Calculated properties

- MoCoIrGe (F-43m, #216): r²SCAN volume per atom 13 Å^3/atom
- monolayer ZrSe2 on ZrTe2: r2SCAN+rVV10 Wad (unrelaxed) 0.247 J/m², monolayer–substrate separation 3.486 angstrom, work function Φ of the contact 5.011 eV, shift of the vacuum level caused by the 2D overlayer 0.213 eV
- BaHfP2O8 (C2/m), -0.75% uniaxial strain along [001]: r²SCAN strain energy Es 0.251 meV atom⁻¹, tension-positive uniaxial stress -0.710 GPa
- Zn5Al4 (I4/mmm, #139): r²SCAN 400–700 nm absorption cross section per volume of a sphere in water in the small-particle limit 5.3 μm²/μm³, 700–1350 nm absorption cross section per volume of a sphere in water in the small-particle limit 0.72 μm²/μm³
- Sc3Ni2PdGa3 (P-62m, #189): r²SCAN 3d orbital population per Sc atom (occupied states) 1.9, occupied Sc 3d band centre relative to EF -1.99 eV, 3d orbital population per Ni atom (occupied states) 8.9, occupied Ni 3d band centre relative to EF -1.93 eV, 4d orbital population per Pd atom (occupied states) 9.2, occupied Pd 4d band centre relative to EF -3.74 eV
- ZrNiRhPt (Pmmm): r²SCAN incompressibility 217 GPa
- Ca2PtPuO6 (C2/m, #12): r2SCAN+U energy above hull (E_hull) 124 meV atom⁻¹, density ρ 7.24 g/cc
- Mo2RuTe4(100) slab (P-1, #2), thickness t = 13.8 Å: r²SCAN calculated bandgap 0.3 eV
- EuPdIn (Pnma, #62): r²SCAN magnetic moment per atom 0.0 μ_B/atom
- Na4AgPu3S8 (R-3m, #166): r²SCAN Js 0.42 T, spin polarisation P(EF) 100 %
- Hf3Zr3NbN8 (R-3m, #166): r²SCAN unscreened plasma frequency 4.77 eV, r.m.s. Fermi speed 6.02 ×10⁵ m/s, electrical resistivity times electron MFP 14.2 ×10⁻¹⁶ Ω m², lowest plasma frequency ωp 4.70 eV, highest plasma frequency ωp in any direction 4.91 eV, resistivity–mean free path product along the best axis 13.7 ×10⁻¹⁶ Ω m²
- Ba2MnTiSe6 (P-3m1): r2SCAN+rVV10 (remark: has imaginary modes; without LO-TO splitting) top zone-centre optical mode 303 1/cm
- Ir2AuZn3 (Cmmm, #65): r²SCAN (remark: metallic, and in good metals electrons carry most of the heat) Pugh's ratio B/G 2.57, longitudinal sound velocity vL 4.44 km s⁻¹, speed of sound (transverse waves) 2.25 km s⁻¹, Debye-averaged speed of sound 2.52 km s⁻¹, Debye temperature 311 K, glass limit of κ_lat 0.85 W/(m·K)
- YIrSn3 (I4mm, #107): r²SCAN ε2^inter(0.5 eV) 27, ε2^inter(0.75 eV) 38, ε2^inter(1 eV) 32, ε2^inter(1.25 eV) 27, ε2^inter(1.5 eV) 42, ε2^inter(2 eV) 25
- 2H epsilon-GaSe: an independent-particle absorption spectrum (r2SCAN, shifted to HSE06's gap) calculated absorption onset offset E_onset − Eg 0.33 eV, refractive-index anisotropy at 589 nm 0.049, RI at 589 nm 2.94 [observed: size of the birefringence = 0.34, refractive index = 2.993 (at 630 nm, in the basal plane, quoted from Abdullaev 1975)]
- tetragonal cadmium tin phosphide (101) with a tetragonal silver aluminum selenide (101) overlayer: HSE (remark: this method missed its lab check) valence band lineup (AgAlSe2 measured from CdSnP2) -0.36 eV, conduction band lineup (AgAlSe2 measured from CdSnP2) 0.75 eV